Computed values

[r²SCAN+rVV10] CaSc2I6 [P-1, No. 2]: effective electron mass at 15° to the b* axis = 5.6 m_0, electron effective mass at 9° from [1−11] = 20 m_0
[DFT (r2SCAN)] tetragonal MnCuAs: mean Bader effective charge Q_B of Mn = 0.93 e, mean Bader effective charge Q_B of Cu = 0.12 e, mean Bader effective charge Q_B of As = -1.05 e
[r²SCAN+rVV10] orthorhombic Si2CN4(100) on top of ferroelectric orthorhombic HfO2(110): W_sep = 2.02 J/m², minimum distance across the interface d_min = 1.63 Å, interfacial dipole = 1.77 eV
[DFT (r2SCAN)] Pd6AuSb [P-6m2, No. 187]: volume-specific absorption cross-section σ_abs/V of a small sphere in H₂O (400–700 nm) = 17 μm²/μm³, volume-specific absorption cross-section σ_abs/V of a small sphere in H₂O (700–1350 nm) = 4.4 μm²/μm³
[SevenNet-0+D3(BJ) (machine-learned potential)] ordered Cs0.5K0.5HBr2 [I422, No. 97]: min. optical phonon freq. at Γ (imag. as negative) = -487.9 cm⁻¹
[DFT (r2SCAN)] Sr2Au3P [Pmm2, No. 25]: volume per atom = 24.6 Å^3/atom
[DFT (r2SCAN)] ScHf5N6 [C2/m], interstitial F: single-atom fluorine binding energy in the host = 0.35 eV, ΔV_rel(F_i) = 11.4 Å3, change in the cell's net magnetic moment due to a single fluorine interstitial = 0.00 Bohr magnetons
[DFT (r2SCAN)] YZrAu6 [Pmm2]: bulk modulus B_0 = 134 GPa
[hybrid DFT (HSE06)] Co2C [Pnnm, No. 58], -2.4% uniaxial deformation along [100]: density of states within about 0.2 eV of the Fermi energy = 0.456 states/eV per atom, strain energy E_s = 4.191 meV per atom, axial stress under uniaxial loading (tensile positive) = -6.200 GPa
[r²SCAN+rVV10] K2SmHoTe4 [P2/m, No. 10]: mean Bader effective charge Q_B of K = 0.79 e, mean Bader effective charge Q_B of Sm = 1.78 e, mean Bader effective charge Q_B of Ho = 1.81 e, mean Bader effective charge Q_B of Te = -1.29 e
[hybrid HSE06, quasi-harmonic to first order] anti-Th3P4-type La4Bi3: α_L (directional avg., 300 K, HSE06) = 10.6 ppm/K, average linear CTE (300–1000 K, HSE06) = 10.2 ppm/K, thermodynamic Grüneisen parameter at 300 K calculated with the HSE06 hybrid functional = 1.35, HSE06-calculated thermal pressure slope α_V·K_T at 300 K = 1.63 MPa/K
[r²SCAN with HSE06 band edges] karrooite (MgTi2O5) [Cmcm], Ni on Mg's site: number of unpaired electrons per defect of charge +3 = 1, number of unpaired electrons per defect of charge +2 = 0.00, number of unpaired electrons per defect of charge +1 = 3, number of unpaired electrons per defect of charge 0 = 2
[DFT (r2SCAN)] Hf2Fe3Co [P6_3/mmc, No. 194]: shear modulus = 81 GPa, Young's modulus of elasticity = 207 GPa
[HSEsol] Rb3HCl2, (11-20) film, about 9 Å thick ({110} on the underlying cubic axes): valence band maximum below the vacuum level = 4.43 eV
[hybrid DFT (HSE06)] zincblende CdS, Cr_i (remark: further charges may be stable): (3+/2+) level relative to the valence band maximum = 0.01 eV, (3+/2+) level's depth below the conduction band minimum = 2.10 eV, (2+/+) level relative to the valence band maximum = 1.10 eV, (2+/+) level's depth below the conduction band minimum = 1.01 eV
[hybrid DFT (HSE06)] Rb5Nb2S4Cl9 [Immm]: calculated minimum direct energy gap = 2.62 eV, calculated band gap with SOC = 2.61 eV
[r²SCAN+rVV10] SrEr2Se4 [Pnma]: hole effective mass along the a axis = 0.34 m_0, c-axis hole mass m_h,c = 1.2 m_0, m*_h,b = 2.0 m_0
[DFT (r2SCAN)] Sc2MgNi2 [Immm, No. 71]: Sc-site V_zz = -1.19 ×10²¹ V/m², Sc quadrupolar asymmetry parameter η_Q = 0.60, absolute value of eQV_zz/h at the scandium nucleus = 6.33 MHz, highest NQR transition frequency for Sc = 1.31 MHz, Mg-site V_zz = 2.66 ×10²¹ V/m², Mg quadrupolar asymmetry parameter η_Q = 0.43
[r²SCAN+U] BiZnCrO5 [P2_1/c, No. 14]: mean Bader atomic volume of bismuth = 20.1 Å3, mean Bader atomic volume of zinc = 9.0 Å3, mean Bader atomic volume of chromium = 7.8 Å3, mean Bader atomic volume of oxygen = 14.7 Å3
[hybrid DFT (HSE06)] 2H-WS2 [P63/mmc], H on S's site: zero-phonon line (ZPL) for hole capture at q = -1 = 1.07 eV, Franck–Condon shift for hole capture at charge -1 = 0.20 eV, average phonon energy ⟨ħω⟩ for hole trapping at a defect of charge -1 = 74 meV, classical activation barrier to radiationless hole capture at a centre of charge -1 = 0.94 eV, vertical emission energy for radiative hole capture by the -1 state = 0.87 eV, luminescence band width at 300 K for capture of a hole by the defect with charge -1 = 0.30 eV
[r²SCAN+U] double perovskite Sr2NiReO6: N(E_F) including spin-orbit coupling = 0.33 per eV per atom
[DFT (r2SCAN)] YRh4ZnGa2 [P4/mmm, No. 123]: volume-specific absorption cross-section σ_abs/V of a small sphere in H₂O (400–700 nm) = 13 μm²/μm³, volume-specific absorption cross-section σ_abs/V of a small sphere in H₂O (700–1350 nm) = 4.9 μm²/μm³
[DFT (r2SCAN)] Pd12GeBi3 [P4/mmm, No. 123]: unscreened plasma frequency = 3.55 eV, Fermi-surface rms average of v_F = 3.27 ×10⁵ m/s, ρλ = 15.1 ×10⁻¹⁶ Ω m², ω_p,min = 3.15 eV, Drude plasma energy (maximum over directions) = 3.73 eV, product of resistivity and electron mean free path along the most favourable axis = 13.4 ×10⁻¹⁶ Ω m²
[r²SCAN+U] Li3V(PO4)2 [C2/m, No. 12]: max. atomic moment = 1.55 Bohr magnetons, J_s = 0.00 T, lowest energy among non-FM spin configurations, referenced to FM = -2 meV per magnetic atom
[r²SCAN+rVV10] C13H16O5 [C2]: closest H–O contact distance = 0.97 Å, closest C–H contact distance = 1.08 Å, minimum C–C interatomic distance = 1.39 Å, closest C–O contact distance = 1.41 Å
[DFT (r2SCAN)] CsAg2Hg2F7 [I4/mmm, No. 139]: mean Bader atomic volume of cesium = 34.9 Å3, mean Bader atomic volume of silver = 18.8 Å3, mean Bader atomic volume of mercury = 18.0 Å3, mean Bader atomic volume of fluorine = 14.8 Å3
[HSE06 + SOC] RbZnBP2O8 [P-1], holes (remark: The holes are so heavy that they may hop rather than move in bands, which the calculation assumes): Seebeck coefficient at 600 K and a carrier concentration of 1e+18 cm⁻³ = 852 μV K⁻¹, Seebeck coefficient at 600 K and a carrier concentration of 1e+19 cm⁻³ = 654 μV K⁻¹, Seebeck coefficient at 600 K and a carrier concentration of 1e+20 cm⁻³ = 456 μV K⁻¹, Seebeck coefficient at 600 K and a carrier concentration of 1e+21 cm⁻³ = 259 μV K⁻¹
[r²SCAN+rVV10 with HSE06 band edges] Au3NbTe4 [P-43m, No. 215], V_Nb (remark: further charges may be stable): luminescence band width at 300 K for capture of an electron by the defect with charge -2 = 0.22 eV
[DFT (r2SCAN)] YbHgPb [P6_3/mmc, No. 194]: bulk resistivity times mean free path along the axis where the product is largest = 13.3 ×10⁻¹⁶ Ω m²
[DFT (r2SCAN)] KLi2SrH5 [P4/mmm]: mean Bader effective charge Q_B of K = 0.80 e, mean Bader effective charge Q_B of Li = 0.87 e, mean Bader effective charge Q_B of Sr = 1.49 e, mean Bader effective charge Q_B of H = -0.81 e
[DFT (r2SCAN)] Ce(AsO4)Cl [C2/m, No. 12]: mean Bader effective charge Q_B of Ce = 2.49 e, mean Bader effective charge Q_B of As = 2.89 e, mean Bader effective charge Q_B of O = -1.19 e, mean Bader effective charge Q_B of Cl = -0.59 e
[revPBE+D3] xenotime TmPO4: stiffness matrix element C33 = 366 GPa, stiffness matrix element C44 = 81.7 GPa, stiffness matrix element C66 = 20.1 GPa; vs measured: C44 67 GPa (zircon, earlier measurement), C66 16 GPa (zircon, earlier measurement)